Computed values

1. 3R-GaSe, P substitutional on Se (P<sub>Se</sub>), 3a position (0, 0, 0.48), optimal growth conditions for forming this defect: r2SCAN+rVV10 with HSE06 band edges defect formation energy at mid-gap 0.60 eV
2. C15H15ClCuN3 [Cmc21]: DFT-HSE06 calculated min. direct gap 3.32 eV, calculated SOC-corrected band gap 3.27 eV
3. trigonal BiCdF<sub>6</sub>Li [P-31c]: DFT-HSE06 calculated min. direct gap 5.95 eV, calculated SOC-corrected band gap 5.01 eV, calculated direct band gap with SOC 5.19 eV
4. monoclinic Cl<sub>6</sub>HgKNi [C2]: r2SCAN+U+rVV10 net magnetization 0.11 Bohr magnetons per atom
5. orthorhombic Ca<sub>2</sub>MgN<sub>4</sub>W [Pmn2<sub>1</sub>]: DFT-r2SCAN average longitudinal optical (LO) phonon energy 68 meV
6. Pt9AgCu2 [P4/mmm], Pb substituting for Ag, 1 in 4: DFT-PBEsol ΔE<sub>sub</sub> 0.01 eV
7. monoclinic CrS<sub>3</sub>V [P2<sub>1</sub>/m]: DFT-r2SCAN modulus of rigidity (G) 45.7 GPa, E-modulus 113 GPa, lateral contraction ratio ν 0.23, crystal density 3.79 g/cm³, bulk modulus B 68.9 GPa, universal elastic anisotropy index 0.54
8. monoclinic Na<sub>2</sub>O<sub>5</sub>Si<sub>2</sub> [P2<sub>1</sub>/c], (10-2) surface plane, Na termination above 2 O, from the bulk band edges: DFT-HSE06 surface electron affinity (EA) 1.17 eV
9. triclinic O<sub>13</sub>Te<sub>2</sub>W<sub>2</sub>Y<sub>2</sub> [P-1]: DFT-r2SCAN average net Bader charge per Y atom 2.35 e, average net Bader charge per W atom 3.07 e, average net Bader charge per Te atom 2.40 e, average net Bader charge per O atom -1.20 e
10. KCu3S2 [R-3m]: DFT-HSE06 calculated min. direct gap 2.14 eV [experimental value: KCu3S2 (C2/m): band gap = 1.46 eV (powder, UV-vis absorption)]
11. CaCu<sub>3</sub>Mn<sub>3</sub>TiO<sub>12</sub> [Im-3], random mixed crystal: r2SCAN+U ΔE<sub>f</sub> -1.95 eV per atom
12. orthorhombic LaLiRaS<sub>3</sub> [Pnma]: r2SCAN+rVV10 EFG tensor eigenvalue V<sub>zz</sub> for La 5.85 ×10²¹ V/m², electric field gradient asymmetry η at the lanthanum nucleus 0.22, size of the La NMR quadrupolar coupling C<sub>Q</sub> 29.1 MHz, frequency of the uppermost La NQR line 6.21 MHz
13. hexagonal CInOSc [P6<sub>3</sub>mc]: DFT-PBEsol ΔE<sub>f</sub> -1.12 eV per atom
14. orthorhombic La<sub>3</sub>PS<sub>6</sub> [Cmc2<sub>1</sub>]: r2SCAN+rVV10 shifted to the HSE06 gap refractive index in the long-wavelength limit 2.44, ε<sub>inf</sub> 5.97, RI at 589 nm 2.62, long-wavelength refractive-index anisotropy 0.054, birefringence at a wavelength of 589 nm 0.038, direct optical absorption onset E<sub>onset</sub> at 1 μm⁻¹ 2.78 eV
15. Y4Rh2Pd [R-3m]: DFT-r2SCAN perceptual lightness L* 77, color coordinate a* 0.00, yellowness (b*) 13, chroma C* 13
16. trigonal HfPt<sub>2</sub>Se<sub>6</sub> [P-3m1], under an applied pressure of 8 GPa: rVV10 softest optical mode frequency at q = 0 (negative if unstable) 40.28 cm-1
17. Li3Ce2YSe6 [C2/m]: DFT-HSE06 calculated electronic band gap 2.49 eV
18. monoclinic BaO<sub>3</sub>S [P2<sub>1</sub>/m]: DFT-r2SCAN electron m* at 12° relative to [101] 0.84 mₑ, electron m* at 8° relative to [10−1] 1.2 mₑ, electron m* (∥ b) 1.2 mₑ
19. monoclinic C<sub>6</sub>H<sub>9</sub>N<sub>3</sub>O<sub>5</sub>S [Cc]: DFT-r2SCAN r2SCAN band gap without spin-orbit coupling 4.15 eV
20. triclinic CdGe<sub>2</sub>O<sub>5</sub> [P-1]: DFT-r2SCAN ΔE<sub>f</sub> -1.71 eV per atom
21. tetragonal AgO<sub>4</sub>VZn [I-4], Ag vacancy defect (Va<sub>Ag</sub>), host decomposition products as atomic reservoirs: r2SCAN with HSE06 band edges (remark: further charges may be stable) defect formation energy at mid-gap 0.50 eV
22. tetragonal GeO<sub>4</sub>Ti [I-4m2], T/K = 600: DFT-r2SCAN ω at 50% κ<sub>ph</sub> accumulation (100 nm grains) 135 cm-1, ω at 90% κ<sub>ph</sub> accumulation (100 nm grains) 351 cm-1
23. monoclinic Cl<sub>4</sub>SSm<sub>2</sub> [C2/c], conduction electrons: r2SCAN+SOC thermoelectric power at 600 K and a carrier density of 1e+18 cm⁻³ -752 μV/K, thermoelectric power at 600 K and a carrier density of 1e+19 cm⁻³ -554 μV/K, thermoelectric power at 600 K and a carrier density of 1e+20 cm⁻³ -356 μV/K, thermoelectric power at 600 K and a carrier density of 1e+21 cm⁻³ -164 μV/K
24. tetragonal AgBaGaMg<sub>2</sub> [I4mm]: DFT-r2SCAN K<sub>0</sub> 39 GPa